First-principles data

We ran r²SCAN on Cu2GaLaO7Sr2 (Ima2) and found that its cell volume per atom is 13.5 A^3/atom.
We ran PET-MAD-S 1.6 (machine-learned potential) on CdSnTe4Zn2 (I-4) (+1.5% biaxial strain in the (001) plane) and found that its cell volume per atom is 34.2 A^3/atom.
When unstrained Co (Fm-3m) is measured, the volume is 11.13 Å³/atom (diffraction). We ran EAM (force field) on Co (P4132) (-2.4% biaxial strain in the (001) plane) and found that its cell volume per atom is 11.3 A^3/atom.
We ran LDA on Ca2Pd (I4/mmm) and found that its cell volume per atom is 25.8 A^3/atom.
We ran LDA on AlGa2N4Sc (P3m1) (-1.5% biaxial strain in the (0001) plane) and found that its cell volume per atom is 11.3 A^3/atom.
We ran r²SCAN on TlP4N7 (Pmn21) and found that its cell volume per atom is 11.9 A^3/atom.
Measurements on ZnS (P63mc) find a volume of 19.71 Å³/atom (8-layer polytype, diffraction). We ran HSE on 8H-zinc sulphide (P63mc) (started as P63mc) and found that its cell volume per atom is 19.9 A^3/atom.
We ran r²SCAN on V2FePd3 (P4/mmm) and found that its cell volume per atom is 14.0 A^3/atom.
When 4H-tin(IV) sulfide is calculated with rVV10, the cell volume per atom is 23.7 A^3/atom.
When GeRh4Zn3 (Im-3m) is calculated with r²SCAN, the cell volume per atom is 13.3 A^3/atom.
When Hf5N6Ti (C2/m) is calculated with r²SCAN, the cell volume per atom is 11.3 A^3/atom.
When MoPt2Se4Te2 (C2/m) is calculated with rVV10, the cell volume per atom is 24.3 A^3/atom.
In the lab, MgS (Fm-3m) shows a volume of 17.61 Å³/atom (diffraction). When MgS (magnesium sulphide) (P42/mnm) is calculated with PET-OMat-S (machine-learned potential), the cell volume per atom is 24.1 A^3/atom.
We ran r²SCAN on Co3Ni2Y (Cmmm) and found that its cell volume per atom is 13.6 A^3/atom.
When MgHf2 (R-3m) is calculated with PET-MAD-S 1.6 (machine-learned potential), the cell volume per atom is 22.6 A^3/atom.
We ran GGA-PBEsol on SrNbNO2 (I4cm) (+1% uniaxial strain along [110]) and found that its cell volume per atom is 13.1 A^3/atom.
We ran r²SCAN on MoNi (Cmcm) and found that its cell volume per atom is 12.9 A^3/atom.
In experiments on CuAlS2 (I-42d) at ambient pressure, the volume is 18.57 Å³/atom (diffraction). We ran PET-MAD-S 1.6+D3(BJ) (machine-learned potential) on CuAlS2 (copper aluminum sulfide) (P-4m2) (at 6 GPa) and found that its cell volume per atom is 17.0 A^3/atom.
We ran r²SCAN on ordered GaP0.2As0.8 (I-4m2) and found that its cell volume per atom is 22.2 A^3/atom.
We ran HSE on Mg5NbO6 (C2/m) (remark: doubtful: a missing or small moment may come from starting with too little spin, or none) and found that its cell volume per atom is 9.8 A^3/atom.
When Mo2Sc (Fd-3m) is calculated with r²SCAN, the cell volume per atom is 18.1 A^3/atom.
When GaIn6N6Sb (R3m) is calculated with PET-OMAD-S (machine-learned potential), the cell volume per atom is 17.0 A^3/atom.
We ran GFN1-xTB (tight binding) on InGa2Al2As5 (I-4m2) (+1.5% uniaxial strain along [110]) and found that its cell volume per atom is 23.5 A^3/atom.
When Bi3MnNi2O15P3 (P-1) is calculated with r2SCAN+U, the cell volume per atom is 12.6 A^3/atom.
When Cl6PdPt (C2/m) is calculated with r2SCAN+rVV10, the cell volume per atom is 22.4 A^3/atom.
When double perovskite La2NaO6Ta (-0.5% biaxial strain in the (001) plane) is calculated with GGA-PBEsol, the cell volume per atom is 13.7 A^3/atom.
When Nb2O11W2 (R-3m) is calculated with r2SCAN+D3(BJ), the cell volume per atom is 15.5 A^3/atom.
Measurements on As (Cmce) find a volume of 22.43 Å³/atom (diffraction). When orthorhombic arsenic is calculated with r2SCAN+rVV10, the cell volume per atom is 23.5 A^3/atom.
We ran r²SCAN on Co7Ni2Zr3 (R-3m) and found that its cell volume per atom is 13.3 A^3/atom.
In the lab, CS14 (R-3m) at ambient pressure shows a volume of 25.30 Å³/atom (diffraction). When CS14 (R-3m) (at 6 GPa) is calculated with rVV10, the cell volume per atom is 20.4 A^3/atom.
When AlBaPdSi2 (I-4m2) is calculated with r2SCAN+rVV10, the cell volume per atom is 19.9 A^3/atom.
We ran HSE12 on Al2Co3Zn (P4/mmm) and found that its cell volume per atom is 11.2 A^3/atom.